[DFT-r2SCAN] gamma′-PtFe3N (remark: doubtful; without LO-TO splitting): top zone-centre optical mode = 673 cm-1
[DFT-PBEsol] PtCo3N (Pm-3m, #221), +2% biaxial strain in (001), no Poisson relaxation (remark: without LO-TO splitting): top zone-centre optical mode = 587 cm-1
[r2SCAN+rVV10] Sb2Se3 (R-3c, #167) (remark: has imaginary modes; without LO-TO splitting): top zone-centre optical mode = 194 cm-1; vs experiment: Sb2Se3 (orthorhombic Pbnm, Pnma): highest zone-centre phonon = 213.3 cm⁻¹ (single crystal, Raman spectroscopy)
[AM05] CdCa4Ba (P4/mmm, #123) (remark: without LO-TO splitting): top zone-centre optical mode = 176 cm-1
[SevenNet-l3i5 (machine-learned potential)] KIBr2 (R-3m) (remark: without LO-TO splitting): top zone-centre optical mode = 156 cm-1
[DFT-HSE06] Mn2CoZn (P4mm), at 5 GPa (remark: doubtful: it relaxed to a cell whose proportions differ from the given one's by over 8%; without LO-TO splitting): top zone-centre optical mode = 261 cm-1
[DFT-r2SCAN] Al5GaCo6 (Cmmm, #65) (remark: without LO-TO splitting): top zone-centre optical mode = 423 cm-1
[PET-OMat-S (machine-learned potential)] AgTaNbSb3 (I212121) (remark: without LO-TO splitting): top zone-centre optical mode = 220 cm-1
[DFT-r2SCAN] Ga2O3 (R-3, #148) (remark: without LO-TO splitting): top zone-centre optical mode = 691 cm-1; vs experiment: Ga2O3 (β, C2/m): highest zone-centre phonon = 772 cm⁻¹ (298 K, Ag(10), highest Raman-active mode)
[r2SCAN+rVV10] Ba(AsF6)2 (P1) (remark: without LO-TO splitting): top zone-centre optical mode = 778 cm-1
[DFT-r2SCAN] TiAu2 (I4/mmm) (remark: has imaginary modes; without LO-TO splitting): top zone-centre optical mode = 221 cm-1
[SevenNet-0 (machine-learned potential)] TiHf2Si6 (C222, #21) (remark: without LO-TO splitting): top zone-centre optical mode = 347 cm-1